DD-r2SCANH gives Mg3P2 in P-3m1 a calculated band gap E_g of 2.18 eV. In the lab, Mg3P2 (Ia-3) shows a band gap of 1.6 eV (approximate value).

HSE06 gives demicheleite-(I) (BiSI) a calculated band gap E_g of 2.41 eV. Experiment gives it a band gap of 1.63 eV (band-edge photoluminescence peak at room temperature).

HSE06 predicts that Rb3Na2Lu5O10 in C2/m has a calculated band gap E_g of 5.04 eV.

HSE06@PBE predicts that AlGa2PAs2 in Cm (biaxially strained by -1% in the (001) plane) has a calculated band gap E_g of 1.98 eV.

PBEsol gives LaMg2 in Fd-3m a calculated band gap E_g of 0.00 eV. When it is measured, the band gap is 0 eV (C15, a metal, no gap).

PBE predicts that SnAgPd2 in P-6m2 has a calculated band gap E_g of 0.00 eV.

HSE06 gives terlinguaite (Hg2OCl) a calculated band gap E_g of 2.75 eV.

r²SCAN predicts that antifluorite K2Se has a calculated band gap E_g of 2.54 eV.

GW (G₀W₀@PBE) gives ordered Ge0.25Si0.75 in P3m1 (-0.5% uniaxial strain parallel to [0001]) a calculated band gap E_g of 0.82 eV.

HSE06 gives CsHf2O3(OH)3 in R3 a calculated band gap E_g of 5.07 eV.

PBE gives Mo2ScCsO8 in P-3m1 (-1% uniaxial strain parallel to [1-100]) a calculated band gap E_g of 3.63 eV.

r2SCAN+U+rVV10 gives Ag2MnCl4 in P-3m1 a calculated band gap E_g of 2.73 eV.

PBEsol0 predicts that B2PSb in P-4m2 (at 4 GPa) has a calculated band gap E_g of 1.90 eV.

PBEsol predicts that wurtzite ZnO in P63mc (biaxially strained by +2.4% in the (0001) plane) has a calculated band gap E_g of 0.74 eV. In the lab, unstrained ZnO (wurtzite, P63mc) shows a band gap of 3.37 eV (bulk).

r2SCAN+rVV10 gives ZrCs2I2Cl4 in I4/mmm a calculated band gap E_g of 2.77 eV.

HSE06@PBE predicts that CuAu-ordered GaAlAs2 in P-4m2 has a calculated band gap E_g of 1.78 eV.